First-principles data

HfPd6Ag [P4/mmm] by r2SCAN meta-GGA → modulus of rigidity 54.0 GPa, Young's modulus E 147 GPa, Poisson's ratio (μ) 0.36, theoretical density 12.2 g/cm^3, bulk modulus (K) 170 GPa, universal elastic anisotropy (A_U) 1.8
Sr2ScSbO6 [I4/m, No. 87], substitutional La impurity at the Sr site, 1 in every 8 substituted by r2SCAN meta-GGA → a 5.680 angstrom, c-axis lattice parameter 8.180 angstrom, mean dopant-site bond length (CN = 12) 2.812 angstrom, change in average atomic volume 1.295 %
Mn2CoPt [P4/mmm] by DFT-LDA (remark: doubtful) → average band velocity magnitude at E_F 3.573 10⁵ m/s
rock-salt tin monophosphide by r2SCAN meta-GGA → atomic volume 21.4 A^3/atom
KHgOCl [Pmma, No. 51] by r²SCAN+rVV10 → E_hull 85 meV per atom, cohesive energy 2.74 eV atom⁻¹, theoretical density 4.58 g/cm^3, DFT+SOC formation energy -1.286 eV atom⁻¹
BaThP2O8 [C2/c], neutral P vacancy, 48-atom cell by r²SCAN+D3(BJ)-ATM (remark: doubtful: the cell isn't fully relaxed) → calculated width of the largest electronic gap close to E_F 3.279 eV, calculated HOMO-LUMO gap 0.902 eV
Pb2O3 [R-3], holes by r²SCAN + SOC → Seebeck coefficient at 600 K and a carrier concentration of 1e+18 cm⁻³ 735 μV K⁻¹, Seebeck coefficient at 600 K and a carrier concentration of 1e+19 cm⁻³ 536 μV K⁻¹, Seebeck coefficient at 600 K and a carrier concentration of 1e+20 cm⁻³ 338 μV K⁻¹, Seebeck coefficient at 600 K and a carrier concentration of 1e+21 cm⁻³ 142 μV K⁻¹
kappa-gallium oxide [Pna21, No. 33], at T = 600 K by r2SCAN meta-GGA → κ_L ∥ a (within one 100 nm grain) 2.2 W m⁻¹ K⁻¹, κ_L along b in a single 100 nm grain 1.8 W m⁻¹ K⁻¹, phonon thermal conductivity in the c direction inside one 100 nm grain 1.6 W m⁻¹ K⁻¹
CuZn(110) on C(001) (diamond structure) by r²SCAN+rVV10 with HSE06 band edges → n-type barrier height 4.62 eV
L12 triiron aluminide by r2SCAN meta-GGA → net magnetic moment μ 1.80 Bohr magnetons per atom [measured: Fe3Al (Fm-3m): saturation moment per atom = 1.3 μB]
Ba2PuTaO6 [C2/m, No. 12] by r2SCAN meta-GGA → electron band mass 3.80 m_e
LaAs2 [P21/c] by r²SCAN+rVV10 → La root mean square displacement (1D RMSD) at 0 K 0.035 angstrom, As root mean square displacement (1D RMSD) at 0 K 0.042 angstrom
film of P4/mmm TaRu (110) on P6/mmm ThIr5 (10-10) by r²SCAN+rVV10 → work of separation per unit area 5.27 J/m2, shortest distance across the interface 2.45 angstrom, V_CPD -1.00 eV
LaSn3 on AlN(10-10) by r2SCAN meta-GGA → energy per unit interface area 1.27 J/m2
Hf3Ir2Sn3 [P-62m, No. 189] by r2SCAN meta-GGA → closest Hf–Ir contact distance 2.83 angstrom, closest Ir–Sn contact distance 2.89 angstrom
Ba5Zn4Ga(110) surface [P4/mmm, No. 123], 5.6 Å thick film by HSE12s (remark: doubtful) → density of states N(E) averaged over approximately E_F ± 0.2 eV 0.822 states/eV per atom
Ru2RhPt [P4mm], (110) surface, 5.7 Å film by r2SCAN meta-GGA → calculated band gap 0.00 eV
film of P-3m1 BaMg2Bi2 (0001) on R-3c Al2O3 (0001) by r²SCAN+rVV10 → work of separation per unit area 2.11 J/m2, shortest distance across the interface 2.23 angstrom, interface dipole (ID) 0.74 eV
Ga7AlS8 [P3m1, No. 156], uniaxial [11-20] strain of -0.5% by rVV10 → atomic volume 22.3 A^3/atom
hexagonal close-packed lead by r2SCAN meta-GGA → calculated band gap 0.00 eV [measured: Pb (Fm-3m): band gap = 0 eV (a metal, no gap)]
InPd4BiSb2 [Cc, No. 9] by DFT (PBEsol) → enthalpy of formation -0.43 eV atom⁻¹
ZnInAlO4 [Cmcm, No. 63], In 3d5/2 by HSE06 hybrid DFT → E_B referred to the valence-band maximum (VBM) 439.76 eV
LaNiSn [P-62m, No. 189] by r2SCAN meta-GGA → density of states at the Fermi level 0.24 per eV per atom
Hf3Ir5B2 [P4/mbm] by r2SCAN meta-GGA → closest Ir–B contact distance 2.29 angstrom, closest Hf–B contact distance 2.68 angstrom, closest Hf–Ir contact distance 2.73 angstrom